Computed values

| formula | symmetry | case | method | remark | result | experiment |
|---|---|---|---|---|---|---|
| calcite-type ZnCO3 | - | holes | HSE06 + SOC | - | highest power factor over relaxation time (300 K) 35 ×10¹⁰ W/(m K² s); highest power factor over relaxation time (600 K) 64 ×10¹⁰ W/(m K² s); highest power factor over relaxation time (900 K) 80 ×10¹⁰ W/(m K² s) | - |
| Nb3B4 | Immm | (114) surface | DFT (r2SCAN) | - | work function 3.80 eV | Nb3B4 (Immm): work function 3.89 eV (298 K) |
| Al4NAs2P | R3m | - | PET-OMat-S (machine-learned potential) | without LO-TO splitting | highest zone-center phonon 668 cm⁻¹ | - |
| orthorhombic Sc2BaSe4 | Pnma | - | r2SCAN+rVV10 | - | electron effective mass 0.59 electron masses | - |
| tetragonal Zn3AuPdNi | I4/mmm | -1.5% biaxial strain in the (110) plane | DFT (PBEsol) | - | volume 13.4 Å³ per atom | - |
| orthorhombic RuFeLa | Imma | - | DFT (r2SCAN) | - | log moment slope with log volume 0.72; hydrostatic bulk modulus 114 GPa | - |
| rutile-type TaO2 | - | - | DFT (r2SCAN) | - | bulk modulus 274 GPa | - |
| monoclinic Rh2BaP2 | C2/c | - | DFT (r2SCAN) | - | bulk modulus 119 GPa | - |
| tetragonal Al3Ni4Hf | P4/mmm | - | DFT (r2SCAN) | - | states at Fermi level with spin-orbit coupling 0.47 per eV per atom; cohesive energy with spin-orbit coupling 4.99 eV/atom | - |
| triclinic C22H4F8O2 | P-1 | - | r2SCAN+rVV10 | - | volume 10.3 Å³ per atom | volume 11.08 Å³/atom (296 K, diffraction) |
| trigonal AlMgLiH6 | P321 | - | DFT (r2SCAN) | - | highest polar longitudinal frequency 1708 cm-1 | - |
| orthorhombic Bi2CaO5 | Cmcm | - | DFT (r2SCAN) | - | plasma frequency 2.96 eV; rms Fermi velocity 4.68 ×10⁵ m/s; resistivity times mean free path 28.4 ×10⁻¹⁶ Ω m²; lowest plasma frequency 0.69 eV; highest plasma frequency 4.56 eV; resistivity times mean free path along best axis 13.3 ×10⁻¹⁶ Ω m² | - |
| tetragonal BaNdCuO5B | P4bm | at 300 K | DFT (r2SCAN) | - | median free path (heat carriers) 19 nm; median speed (heat carriers) 2.7 km/s; median lifetime (heat carriers) 6.8 ps | - |
| tetragonal Ga3Fe | P42/mnm | Ga vacancy (VGa), site 4c at 0 0.5 0, in the growth that favours it most | r2SCAN with HSE06 band edges | - | formation energy with Fermi level in mid gap 1.69 eV | - |
| UFe2Si2 | I4/mmm | - | DFT (r2SCAN) | - | magnetic moment 0.43 μB per atom | - |
| tetragonal ZnPr2BaO5 | I4/mcm | - | DFT (r2SCAN) | - | electron effective mass 0.76 electron masses | - |
| orthorhombic Pt2PdBa2 | Immm | - | DFT (r2SCAN) | - | states at the Fermi level 0.28 per eV per atom | - |
| trigonal ZnLiNaS2 | P3m1 | - | DFT (r2SCAN) | - | shear modulus (Hill average) 27.45 GPa; Young's modulus (Hill average) 68.32 GPa; Poisson's ratio (Hill average) 0.244; longitudinal speed of sound in a polycrystal 5.279 km/s; transverse speed of sound in a polycrystal 3.071 km/s; elastic Debye temperature 385.7 K | - |
| tetragonal Zn2Tb3 | I4/mmm | - | r2SCAN+rVV10 | - | volume 24.2 Å³ per atom | - |
| hexagonal AlMn2C | P63/mmc | j: 0.9, double counting: fixed, bands: r2scan, kelvin: 600 | r2SCAN+DMFT at 600 K with J = 0.9 eV and a fixed double counting | - | magnetic ions' share of the states at the poorer edge of the gap by DMFT, taken as 0 if there is no gap or a wide band sets it 0.00 % | - |
| monoclinic GaZn3Rh2Ca2 | Cm | - | DFT (r2SCAN) | - | shear modulus 27.0 GPa; Young's modulus 71.4 GPa; Poisson ratio 0.32; density 6.13 g/cm³; hydrostatic bulk modulus 64.7 GPa; universal anisotropy index 0.81 | - |
| Ru4Pt3 | R-3m | (0001) surface | DFT (r2SCAN) | on (0001), next to Pt | barrier to splitting gaseous H2 in r2SCAN 0.17 eV; transition-state energy for splitting H2 in r2SCAN 0.17 eV; energy of H2's fragments side by side in r2SCAN -0.27 eV | - |
| rhombohedral Rh3B2 | R-3c | - | DFT (r2SCAN) | - | volume 11.4 Å³ per atom | - |
| monoclinic In2Ga2Te5Se | Cm | - | r2SCAN+D4+SOC | - | electron effective mass 0.12 electron masses | - |
| monoclinic Pd8Fe2Te | C2/m | - | DFT (r2SCAN) | - | plasma frequency 3.54 eV; rms Fermi velocity 3.47 ×10⁵ m/s; resistivity times mean free path 16.1 ×10⁻¹⁶ Ω m²; lowest plasma frequency 3.30 eV; highest plasma frequency 3.75 eV; resistivity times mean free path along best axis 14.7 ×10⁻¹⁶ Ω m² | - |
| SnSiO3 | P2/c | at 600 K | DFT (r2SCAN) | - | lattice thermal conductivity 0.93 W/(m K); isotopically pure lattice thermal conductivity 0.94 W/(m K); lattice thermal conductivity in 100 nm grains 0.91 W/(m K); lattice thermal diffusivity 0.38 mm²/s; isochoric heat capacity 2.47 MJ/(m³ K); heat capacity weighted anharmonic linewidth percent of frequency 7.9 | - |
| wolframite-type TaGaO4 | - | - | DFT (r2SCAN) | - | mean phonon frequency (Ga) 226 cm-1; mean phonon frequency (Ta) 182 cm-1; mean phonon frequency (O) 480 cm-1 | - |
| tetragonal CuPd3La2Si4 | P-4m2 | - | DFT (r2SCAN) | - | colour CIELAB (L*) 74; colour CIELAB (a*) 3; colour CIELAB (b*) 5; colour CIELAB (C*) 6 | - |
| triclinic Mo3Li2Te4 | P-1 | - | hybrid DFT (HSE06) | - | calculated band gap 1.33 eV | - |
| orthorhombic RbLi6B2O6F | Pnma | - | DFT (r2SCAN) | - | electrons per atom (filled shells, Rb 4p) 6.0; band centre from the valence band top (filled shells, Rb 4p) -9.34 eV; electrons per atom (filled shells, B 2p) 1.1; band centre from the valence band top (filled shells, B 2p) -4.06 eV; electrons per atom (filled shells, O 2p) 5.2; band centre from the valence band top (filled shells, O 2p) -2.36 eV | - |
| orthorhombic ZrSc2N3 | Immm | - | DFT (PBEsol) | - | density of states within about 0.2 eV of the Fermi level 0.186 states/eV per atom | - |
| monoclinic ordered W0.6Mo0.4S2 | Cm | - | PET-OMAD-S+D3(BJ) (machine-learned potential) | - | shear modulus (Hill average) 55.11 GPa; Young's modulus (Hill average) 135.4 GPa; Poisson's ratio (Hill average) 0.229 | - |